CePaAsN2 (I4mm) by r2SCAN meta-GGA => average electron effective mass 16.00 m₀
Sr3Ge2O7 (I4/mmm) by r2SCAN meta-GGA => pressure coefficient of the highest-frequency mode 6.2 cm-1/GPa, mode Grüneisen parameter γ(ω_max) 1.39, minimum phonon Gruneisen parameter with a low-frequency cutoff of 50 cm-1 0.73, bulk modulus (K) 152 GPa
Dy0.6Si0.4O1.24N0.31 on top of GaN by r2SCAN with hybrid band edges (remark: a learned potential made the glass; 4f levels left out) => hole injection barrier 0.25 eV
AsCuSr (P63/mmc) by DFT-LDA => density of states within about 0.2 eV of the Fermi energy 0.107 states/eV per atom
CuNi3Sn4Sr2 (P-4m2) by r2SCAN meta-GGA => (ρλ)_max (worst transport axis) 29.1 ×10⁻¹⁶ Ω m²
β-SSn, (010) in-plane biaxial strain of -2% by MACE-MPA-0 (machine-learned potential) => cell volume per atom 25.2 Å3/atom; vs experiment: unstrained SSn (Pnma): volume 24.19 Å³/atom (diffraction)
AlO4V (P-1) by r2SCAN meta-GGA => aluminum 3p occupation number per atom 0.6, occupied Al 3p band centre relative to the VBM -3.94 eV, vanadium 3d occupation number per atom 2.9, occupied V 3d band centre relative to the VBM -3.27 eV, oxygen 2p occupation number per atom 4.9, occupied O 2p band centre relative to the VBM -2.43 eV
Y6C2O (C2/m) by r2SCAN+rVV10 => plasma energy 2.46 eV, rms electron group velocity at EF 3.05 ×10⁵ m/s, ρ·λ 25.9 ×10⁻¹⁶ Ω m², minimum plasma frequency 1.38 eV, maximum plasma frequency 3.18 eV, resistivity–mean free path product along the best axis 15.9 ×10⁻¹⁶ Ω m²
Hf2MnZn6 (P-3m1) by r2SCAN meta-GGA => Vzz(Hf) 16.2 ×10²¹ V/m², hafnium electric field gradient (EFG) asymmetry parameter 0.01, magnitude of the Hf quadrupole coupling constant 1323 MHz, highest NQR transition frequency for Hf 283 MHz, Vzz(Mn) 1.46 ×10²¹ V/m², manganese electric field gradient (EFG) asymmetry parameter 0.19
C12H16CaK2N12O16 (C2/m), point defect S_N, Wyckoff site 4g, x = 0, y = 0.15, z = 0 by DD-RSH-CAM => (-/+) thermodynamic transition level above the valence band edge 5.55 eV, (-/+) thermodynamic transition level below the conduction band edge 3.23 eV
Al3Ba2SnZn4 (P-4m2) by r2SCAN meta-GGA => modulus of elasticity in shear 30.9 GPa, Young's modulus E 77.3 GPa, Poisson's coefficient ν 0.25, calculated density 5.26 g/cm3, bulk modulus −V(∂P/∂V) 51.4 GPa, universal anisotropy factor AU 0.19
Mg3MnSe4 (P2/c) by HSE06 hybrid DFT => calculated bandgap 2.37 eV
Ni3Sn-type Mn3Sn by r2SCAN meta-GGA => percent expansion of the a axis for 1% volume expansion 0.36, percent expansion of the c axis for 1% volume expansion 0.29
CoO10P2Ti2 (P21/c), T = 300 K by r2SCAN+U => lattice thermal conductivity κL of an individual 100 nm crystallite along the a axis 3.8 W m-1 K-1, phonon thermal conductivity in the b direction inside one 100 nm grain 3.3 W m-1 K-1, grain-interior phonon thermal conductivity parallel to c at 100 nm grain size 3.6 W m-1 K-1
Bi7Nb3O18 (P1) by r2SCAN meta-GGA => spontaneous polarisation 13.2 μC/cm2, barrier height for polarisation switching, upper bound 3.0 meV per atom, polar well depth ΔE per atom (upper bound) 2.6 meV per atom, upper bound on the ideal switching field 7.6 MV/cm, total-energy difference E(nonpolar reference) − E(polar) 2.6 meV per atom
MgS4Y2 (I-4m2) by r2SCAN+rVV10 => modulus of elasticity in shear 39 GPa, Young's modulus E 101 GPa